MgPd6Pt in #123 | r²SCAN | formation energy relative to the convex hull: 41 meV atom⁻¹ | cohesive energy Ec: 4.25 eV/atom | density of states at the Fermi energy: 1.29 per eV per atom | Sommerfeld parameter γ from the bare DOS at EF: 24.32 mJ/(mol K²) | density ρ: 11.81 g/cm³ | formation energy with SOC: -0.252 eV/atom
MnNiSn in #216 | r²SCAN | formation energy relative to the convex hull: 0.0 meV atom⁻¹ | cohesive energy Ec: 3.91 eV/atom | density of states at the Fermi energy: 0.60 per eV per atom | Sommerfeld parameter γ from the bare DOS at EF: 4.23 mJ/(mol K²) | density ρ: 7.52 g/cm³ | formation energy with SOC: -0.199 eV/atom
Sc2Cu in #63 | r²SCAN | formation energy relative to the convex hull: 68 meV atom⁻¹ | cohesive energy Ec: 4.12 eV/atom | density of states at the Fermi energy: 0.97 per eV per atom | Sommerfeld parameter γ from the bare DOS at EF: 6.87 mJ/(mol K²) | density ρ: 4.37 g/cm³
Nb3Ga2C in #213 | PBEsol+DMFT | γ: 3.408 mJ/(mol K²)
bcc vanadium (V), bcc starting configuration | GGA-PBEsol | average linear thermal expansion coefficient at room temperature: 8.063 ppm/K | heat-capacity-weighted average of the mode Grüneisen parameters at room temperature: 1.539 | heat capacity Cp at room temperature: 24.59 J/(mol K) | entropy S at T = 298.15 K: 30.00 J/(mol K) [lab value: linear thermal expansion coefficient = 8.4 10⁻⁶/K (bcc, 273 to 373 K), Grüneisen parameter = 1.3 (295 K, from tabulated expansion), heat capacity = 24.9 J/(mol K) (bcc, 298 K), standard entropy = 6.915 cal/(mol K) (298.15 K)]
TiO (titanium monoxide) in #25 | r2SCAN+U | formation energy relative to the convex hull: 75 meV atom⁻¹ | density of states at the Fermi energy: 0.06 per eV per atom | Sommerfeld parameter γ from the bare DOS at EF: 0.28 mJ/(mol K²) | density ρ: 4.24 g/cm³ [lab value: TiO (phase not stated): density = 4.88 g/cm³]
ScAl3Ir4 in #229 | GGA-PBEsol | average linear thermal expansion coefficient at room temperature: 7.828 ppm/K | heat-capacity-weighted average of the mode Grüneisen parameters at room temperature: 2.022 | heat capacity Cp at room temperature: 182.88 J/(mol K) | entropy S at T = 298.15 K: 221.68 J/(mol K)
Hf2NiP in P21/m | r²SCAN | formation energy relative to the convex hull: 0.0 meV atom⁻¹ | cohesive energy Ec: 6.23 eV/atom | density of states at the Fermi energy: 0.51 per eV per atom | Sommerfeld parameter γ from the bare DOS at EF: 4.80 mJ/(mol K²) | density ρ: 11.53 g/cm³ | formation energy with SOC: -1.040 eV/atom
Li2O2 (lithium peroxide) in #12 | r²SCAN | Cv (T = 50 K): 4.0 J/(mol K) | Cv (T = 100 K): 20.0 J/(mol K) | Cv (T = 200 K): 53.2 J/(mol K) | Cv (T = 298 K): 71.6 J/(mol K) | Cv (T = 600 K): 90.8 J/(mol K) | Cv (T = 1000 K): 96.4 J/(mol K) [lab value: Li2O2 (hexagonal, P63/mmc): heat capacity = 16.9 cal/(mol K) (298 K)]
KGe3TaO9 in #188 | r²SCAN | vib. entropy (50 K): 34 J/(mol K) | vib. entropy (100 K): 95 J/(mol K) | vib. entropy (200 K): 210 J/(mol K) | vib. entropy (298 K): 302 J/(mol K) | vib. entropy (600 K): 505 J/(mol K) | vib. entropy (1000 K): 672 J/(mol K)
La3Ir4Sn4 in I-43m | r²SCAN | formation energy relative to the convex hull: 137 meV atom⁻¹ | cohesive energy Ec: 5.50 eV/atom | density of states at the Fermi energy: 0.16 per eV per atom | Sommerfeld parameter γ from the bare DOS at EF: 4.3 mJ/(mol K²) | density ρ: 10.49 g/cm³ | formation energy with SOC: -0.643 eV/atom
Ge5Te81Se14 glass | r2SCAN+rVV10 (remark: a learned potential made the glass) | S_vib at room temperature: 6.05 k_B per atom | zero-point vibrational energy: 17.8 meV atom⁻¹
ScZr2Ni9 in #123 | r²SCAN | formation energy relative to the convex hull: 26 meV atom⁻¹ | cohesive energy Ec: 5.18 eV/atom | density of states at the Fermi energy: 0.35 per eV per atom | Sommerfeld parameter γ from the bare DOS at EF: 9.8 mJ/(mol K²) | density ρ: 8.27 g/cm³
CuAl in I41/amd | r²SCAN | formation energy relative to the convex hull: 103 meV atom⁻¹ | cohesive energy Ec: 3.88 eV/atom | density of states at the Fermi energy: 0.33 per eV per atom | Sommerfeld parameter γ from the bare DOS at EF: 1.56 mJ/(mol K²) | density ρ: 5.70 g/cm³ [lab value: CuAl (body-centered orthorhombic): density = 5.13 g/cm³]
V2Ni9Pt in #123 | r²SCAN | formation energy relative to the convex hull: 49 meV atom⁻¹ | cohesive energy Ec: 4.89 eV/atom | density of states at the Fermi energy: 0.49 per eV per atom | Sommerfeld parameter γ from the bare DOS at EF: 13.7 mJ/(mol K²) | density ρ: 10.23 g/cm³ | formation energy with SOC: -0.151 eV/atom
InAlS3 in #161 | GGA-PBEsol | lowest zone-centre optic mode frequency (negative when imaginary): 85.28 cm^-1 | average high-frequency dielectric constant: 8.309 | average linear thermal expansion coefficient at room temperature: 8.930 ppm/K | heat-capacity-weighted average of the mode Grüneisen parameters at room temperature: 1.217 | heat capacity Cp at room temperature: 112.90 J/(mol K) | entropy S at T = 298.15 K: 135.80 J/(mol K)
AlB2-type yttrium diboride (YB2) | r²SCAN | mass-specific heat capacity at room temperature: 0.502 J/(g K) | electronic specific heat Cel: 0.6 J/(mol K)
C6H8CdN10O2 in #43 | r2SCAN+rVV10 | Cv (T = 50 K): 73 J/(mol K) | Cv (T = 100 K): 143 J/(mol K) | Cv (T = 200 K): 221 J/(mol K) | Cv (T = 298 K): 284 J/(mol K) | Cv (T = 600 K): 443 J/(mol K) | Cv (T = 1000 K): 545 J/(mol K)
Sc12Co6Te in #204 | PBEsol+DMFT at 600 K with a fixed double counting | DMFT magnetic-ion character of the band-edge states (lesser of the two edge values, 0 if there is no gap or a broad band defines it): 0.00 % | electronic heat capacity coefficient by DMFT: 41.4 mJ/(mol K²)
Ca3Pt3In in #63 | r²SCAN | formation energy relative to the convex hull: 29 meV atom⁻¹ | cohesive energy Ec: 4.62 eV/atom | density of states at the Fermi energy: 0.36 per eV per atom | Sommerfeld parameter γ from the bare DOS at EF: 5.95 mJ/(mol K²) | density ρ: 8.48 g/cm³ | formation energy with SOC: -0.922 eV/atom
cubic perovskite barium ruthenate (BaRuO3) in #221 | r²SCAN | Cv (T = 50 K): 17.5 J/(mol K) | Cv (T = 100 K): 50.5 J/(mol K) | Cv (T = 200 K): 89.0 J/(mol K) | Cv (T = 298 K): 105.0 J/(mol K) | Cv (T = 600 K): 119.0 J/(mol K) | Cv (T = 1000 K): 122.5 J/(mol K)
Pt9In2Ga in #123 | r²SCAN | formation energy relative to the convex hull: 10 meV atom⁻¹ | cohesive energy Ec: 5.34 eV/atom | density of states at the Fermi energy: 0.73 per eV per atom | Sommerfeld parameter γ from the bare DOS at EF: 20.6 mJ/(mol K²) | density ρ: 18.04 g/cm³ | formation energy with SOC: -0.407 eV/atom
Ag3Al in #187 | GGA-PBEsol | entropy S at T = 298.15 K: 152.52 J/(mol K)
59.2TiO2·23.2Bi2O3·17.6Nb2O5 glass | r2SCAN+rVV10 (remark: a learned potential made the glass) | S_vib at room temperature: 2.56 k_B per atom | zero-point vibrational energy: 66.4 meV atom⁻¹
SrMoS3 in Pm-3m | PBEsol+DMFT | γ: 8.265 mJ/(mol K²)
Sc3Co2Ga in #123, -3.6% uniaxial deformation along [001] | PBEsol+DMFT | γ: 18.198 mJ/(mol K²)
iseite (Mn2Mo3O8) | r2SCAN+U | vib. entropy (50 K): 10 J/(mol K) | vib. entropy (100 K): 46 J/(mol K) | vib. entropy (200 K): 138 J/(mol K) | vib. entropy (298 K): 224 J/(mol K) | vib. entropy (600 K): 415 J/(mol K) | vib. entropy (1000 K): 572 J/(mol K)
La2InGa in Fm-3m | r²SCAN | formation energy relative to the convex hull: 68 meV atom⁻¹ | cohesive energy Ec: 3.88 eV/atom | density of states at the Fermi energy: 0.43 per eV per atom | Sommerfeld parameter γ from the bare DOS at EF: 4.08 mJ/(mol K²) | density ρ: 6.61 g/cm³
Sc3Au in #62 | r²SCAN | formation energy relative to the convex hull: 30 meV atom⁻¹ | cohesive energy Ec: 4.38 eV/atom | density of states at the Fermi energy: 0.25 per eV per atom | Sommerfeld parameter γ from the bare DOS at EF: 2.40 mJ/(mol K²) | density ρ: 6.27 g/cm³ | formation energy with SOC: -0.536 eV/atom
Zr5Si2Te in #140 | r²SCAN | formation energy relative to the convex hull: 0.0 meV atom⁻¹ | cohesive energy Ec: 5.92 eV/atom | density of states at the Fermi energy: 0.65 per eV per atom | Sommerfeld parameter γ from the bare DOS at EF: 12.32 mJ/(mol K²) | density ρ: 6.62 g/cm³ | formation energy with SOC: -0.910 eV/atom
IrPS in #198 | r²SCAN | Cv (T = 50 K): 7.2 J/(mol K) | Cv (T = 100 K): 24.0 J/(mol K) | Cv (T = 200 K): 49.8 J/(mol K) | Cv (T = 298 K): 61.2 J/(mol K) | Cv (T = 600 K): 71.1 J/(mol K) | Cv (T = 1000 K): 73.5 J/(mol K)
Ir3RuO8 in #148 | PBEsol+DMFT | γ: 33.80 mJ/(mol K²)